Computed values

MgHgTeSe (space group #25) by PBEsol+D3 => average volume per atom 29.2 Å^3/atom
Mg13Rh (space group C2/m) by r2SCAN meta-GGA => average volume per atom 21.2 Å^3/atom
AgInSiS<sub>4</sub> (space group #82) by r2SCAN meta-GGA => average volume per atom 22.8 Å^3/atom
La<sub>4</sub>ZnCd<sub>2</sub>HgSi<sub>4</sub> (space group #5), under 4.5 GPa by PET-OMAD-S (machine-learned potential) => average volume per atom 22.2 Å^3/atom
MgNb<sub>2</sub>Rh<sub>3</sub>Sb<sub>3</sub> (space group #9) by r2SCAN meta-GGA => average volume per atom 19.7 Å^3/atom
Mg<sub>3</sub>Hf<sub>4</sub>Zr<sub>2</sub> (space group #2), under 2 GPa by HSE06 hybrid DFT => average volume per atom 22.5 Å^3/atom
Ag2HgSnSeS3 (space group Cm, no. 8) by r2SCAN meta-GGA => average volume per atom 25.5 Å^3/atom
Y4PdPSe2 (space group P2/m, monoclinic) by r2SCAN meta-GGA => average volume per atom 23.9 Å^3/atom
orthorhombic indium tungstate by r2SCAN meta-GGA => average volume per atom 18.7 Å^3/atom [experiment: volume 18.38 Å³/atom (diffraction)]
Fe2B3 (space group Cmcm) by r2SCAN meta-GGA => average volume per atom 7.8 Å^3/atom
GaN (gallium nitride) (space group #136) by DFT (PBEsol) => average volume per atom 11.9 Å^3/atom [experiment: GaN (P63mc): volume 11.52 Å³/atom (diffraction)]
In2Ga3P2Sb3 (space group R3m) by DFT (PBEsol) => average volume per atom 27.3 Å^3/atom
Hg<sub>5</sub>SSe<sub>3</sub>Te (space group #160) by PET-MAD-S 1.6 (machine-learned potential) => average volume per atom 30.1 Å^3/atom
Ca<sub>2</sub>WSeO<sub>8</sub> (space group #13), +1.5% [100] uniaxial strain by r2SCAN meta-GGA => average volume per atom 12.9 Å^3/atom
ScPt<sub>2</sub>In (space group #123) by MS-PBEl => average volume per atom 17.6 Å^3/atom
ε-InSe (space group P-6m2) by HSE06+D3 => average volume per atom 30.1 Å^3/atom